Calculated properties

BaTcO₃ (P6₃mc)
functional: r²SCAN
incompressibility: 127 GPa

GaN₄ (C2/m)
functional: HSE
incompressibility: 145 GPa

CaTiAs₂ (R3̄m)
functional: r²SCAN
incompressibility: 78 GPa

Ag₃Sn₂Ge₃P₆ (I4̄3m)
functional: r²SCAN
incompressibility: 70 GPa

Ce₂Ta₂O₇Cl₂ (C2/m)
functional: r2SCAN+U
incompressibility: 135 GPa

tetragonal WSi₂ (I4/mmm)
functional: RPBE
incompressibility: 213 GPa
lab value: bulk modulus 222 GPa

Zn₂TiO₄ (C2/m)
functional: r²SCAN
incompressibility: 81 GPa
lab value: Zn2TiO4 (alloy, Fd-3m): bulk modulus 162 GPa (synchrotron XRD in a diamond-anvil cell)

ZnInAlTe₂Se₂ (P1)
functional: r2SCAN+rVV10
incompressibility: 38 GPa

Ta₄RePt₂ (P4/nmm)
functional: r²SCAN
incompressibility: 253 GPa

C₁₈H₃₂N₈O₂ (P1̄)
functional: r2SCAN+rVV10
incompressibility: 14 GPa

TlCl (Pm3̄m)
functional: r2SCAN+rVV10
incompressibility: 32 GPa
lab value: bulk modulus 23.56 GPa (cubic)

YbRe₂ (P6₃/mmc)
functional: r²SCAN
incompressibility: 208 GPa

Ba₂Ir₂As₂N (P1̄)
functional: r²SCAN
incompressibility: 74 GPa

ZrRuRhIn (F-43m)
functional: r²SCAN
incompressibility: 191 GPa

BaIrIn₆ (P4/mmm)
functional: r²SCAN
incompressibility: 61 GPa

Cs3VO3Se (P21/m)
functional: r2SCAN+rVV10
incompressibility: 26 GPa

C₁₃H₈Cu₂N₃O₄ (Cc)
functional: r2SCAN+rVV10
incompressibility: 37 GPa

ErSi (Pnma)
functional: r²SCAN
incompressibility: 100 GPa

ZrPd₂Pt (Cmcm)
functional: r²SCAN
incompressibility: 204 GPa

Ba3Cu2Cd2As4 (P-3m1)
functional: r²SCAN
incompressibility: 54 GPa

Mo2FeCo3 (P63/mmc)
functional: r²SCAN
incompressibility: 222 GPa

MgSn3S4 (R-3m)
functional: GGA-PBEsol
incompressibility: 64 GPa

NaMgAs (P4/nmm)
functional: r²SCAN
incompressibility: 37 GPa

Sc₄HfAg (P4/mmm)
functional: GGA-PBEsol
incompressibility: 70 GPa

BaSr₅ (P6̄2m)
functional: r²SCAN
incompressibility: 11 GPa

WCuAl₂ (Cmmm)
functional: r²SCAN
incompressibility: 169 GPa

CrRu₄Ga₃ (I4/mmm)
functional: r²SCAN
incompressibility: 221 GPa

Pb2MnWO6 (P21/c)
functional: r²SCAN
remark: not the ground state
incompressibility: 143 GPa

CoGaGe (P4/nmm)
functional: DFT-LDA
remark: doubtful
incompressibility: 152 GPa

MgNa2SnS4 (I-4)
functional: GGA-PBEsol
incompressibility: 25 GPa

Mg₂IrP (Amm2)
functional: r²SCAN
incompressibility: 90 GPa

Pd₅AuAs (P4/mmm)
functional: r²SCAN
incompressibility: 165 GPa